Calculated properties

## Al₃P₂As in Imm2, (001) biaxial strain, ε = +0.8%
PET-OMAD-S (machine-learned potential) results
orientation-averaged phonon thermal conductivity at 300 K: 38.42 W/(m K)
mean κ_lat of the monoisotopic crystal at T = 300 K: 38.42 W/(m K)

## zinc-blende ZnS in F4̄3m, shear strain of +4.5% between the [110] and [001] directions
PET-OMAD-S (machine-learned potential) results
orientation-averaged phonon thermal conductivity at 300 K: 37.30 W/(m K)
mean κ_lat of the monoisotopic crystal at T = 300 K: 42.55 W/(m K)
expt.: unstrained ZnS (zincblende, F-43m): thermal conductivity 26.4 W/(m K) (273 K, mineral)

## wurtzite GaSb in P63mc
GGA-PBEsol results
orientation-averaged phonon thermal conductivity at 300 K: 24.84 W/(m K)
in-plane (⊥ c) lattice thermal conductivity at 300 K: 24.52 W/(m K)
lattice thermal conductivity parallel to c (300 K): 25.49 W/(m K)
mean κ_lat of the monoisotopic crystal at T = 300 K: 25.38 W/(m K)
expt.: GaSb (F-43m): thermal conductivity 40 W/(m K) (300 K); GaSb (zincblende, F-43m): thermal conductivity 0.35 W/(cm K) (300 K), thermal conductivity 32 W/(m K) (single crystal, 300 K)

## ordered Al₀.₅Ga₀.₅Sb in R3m, m/n superlattice, m = 1, n = 1
GGA-PBEsol results
orientation-averaged phonon thermal conductivity at 300 K: 31.03 W/(m K)
in-plane (⊥ c) lattice thermal conductivity at 300 K: 31.34 W/(m K)
lattice thermal conductivity parallel to c (300 K): 30.39 W/(m K)
mean κ_lat of the monoisotopic crystal at T = 300 K: 31.63 W/(m K)

## RhSbS in P2₁3
PET-MAD-S 1.6 (machine-learned potential) results
orientation-averaged phonon thermal conductivity at 300 K: 16.33 W/(m K)
mean κ_lat of the monoisotopic crystal at T = 300 K: 16.46 W/(m K)

## RhNbO₄ in I4₁md
PET-MAD-S 1.6 (machine-learned potential) results
orientation-averaged phonon thermal conductivity at 300 K: 8.586 W/(m K)
in-plane (⊥ c) lattice thermal conductivity at 300 K: 8.228 W/(m K)
lattice thermal conductivity parallel to c (300 K): 9.301 W/(m K)
mean κ_lat of the monoisotopic crystal at T = 300 K: 8.590 W/(m K)